DFT results

AgCa₂ in No. 139 | BLYP | elastic Debye temperature θD: 218.2 K
ordered In₀.₂₅Ga₀.₇₅As₀.₇₅Sb₀.₂₅ in No. 6 | optPBE-vdW | elastic Debye temperature θD: 259.9 K
TiYN₂ in No. 166 | DFT (PBEsol) | elastic Debye temperature θD: 751.4 K
BiLi₃S₄ in No. 121 | HSE06 hybrid DFT | elastic Debye temperature θD: 239.9 K
Al₂PtRu in No. 123 | optB88-vdW | elastic Debye temperature θD: 435.4 K
PdCa₂H₄ in No. 139 | DFT-LDA | elastic Debye temperature θD: 443.0 K
Ag₅Ta in No. 12 | r2SCAN meta-GGA | elastic Debye temperature θD: 239.5 K
Al₂InBP₄ in No. 38 | HSE06 hybrid DFT | elastic Debye temperature θD: 500.6 K
Al₄Fe₃ in No. 12 | PET-OMat-S (machine-learned potential) (remark: doubtful: it relaxed to a cell whose proportions differ from the given one's by over 8%) | elastic Debye temperature θD: 476.7 K
Bi₄ScMg₂Ba₂ in No. 12 | DFT (PBEsol) | elastic Debye temperature θD: 164.4 K
Ca2NbN3 in C2/c | r2SCAN meta-GGA | elastic Debye temperature θD: 497.7 K
ordered Zr₀.₅Hf₀.₅N in No. 59 | DFT (PBEsol) | elastic Debye temperature θD: 579.9 K
ordered Ga₀.₇₅Al₀.₂₅P₀.₇₅Sb₀.₂₅ in No. 38 | DFT (PBEsol) | elastic Debye temperature θD: 373.6 K
ordered AlP₀.₇₅As₀.₂₅ in No. 38 | PET-OMat-S (machine-learned potential) | elastic Debye temperature θD: 488.8 K
NiNbTa in No. 69 | DFT (PBEsol) | elastic Debye temperature θD: 339.3 K
PbCdNa₂S₂Se₂ in No. 42 | DFT (PBEsol) | elastic Debye temperature θD: 128.8 K
SiC (carborundum) in No. 58 | r2SCAN meta-GGA | elastic Debye temperature θD: 1118 K; vs measured: SiC (3-layer polytype, F-43m): Debye temperature = 1110 K (calorimetric, T→0 limit from published cryogenic heat capacities)
ordered ZrPtSn₀.₅Si₀.₅ in No. 160 | DFT (PBEsol) | elastic Debye temperature θD: 320.1 K
NbTaCaO₆ in No. 8 | DFT (PBEsol) | elastic Debye temperature θD: 424.1 K
Cd2PbO4 in Pbam | DFT (PBEsol) | elastic Debye temperature θD: 297.6 K
PtSi₃C₃Sn in No. 6 | DFT (PBEsol) | elastic Debye temperature θD: 379.9 K
Al₂Ga₃Ti₃ in No. 47 | HSE06 hybrid DFT | elastic Debye temperature θD: 518.8 K
IrKSe₂ in No. 164 | optB88-vdW | elastic Debye temperature θD: 246.2 K
NiAs-type SnIr | r2SCAN meta-GGA | elastic Debye temperature θD: 268.6 K
SbB₃O₆ in No. 5 | DFT (PBEsol) | elastic Debye temperature θD: 446.4 K
SnNaAs in No. 156 | HSE06 hybrid DFT | elastic Debye temperature θD: 209.6 K
Cu2AlGaO4 in P-3m1, 1 + 1 superlattice | DFT (PBEsol) | elastic Debye temperature θD: 536.0 K